First-principles data

With PBE, we obtain for hexagonal Nd2O3 (under biaxial strain of +1.5% in the (0001) plane) a largest spin moment on one atom of 2.983 μB. In experiments on Nd2O3 (P-3m1), the ordered moment is 1.87 μB (for Nd, give or take 0.1, at 0.28 K, by neutron diffraction, on a polycrystal).
Calculations on Ag4SO4 [I-4] with TASK yield a theoretical excess of the least direct gap over the band gap in TASK of 0.02 eV.
Calculations on BaMg2N2 [P-3m1] with r2SCAN yield an electron effective mass of 0.55 m_e.
Calculations on U2BC [C2/m] with PBE yield a volume of 14 Å³/atom.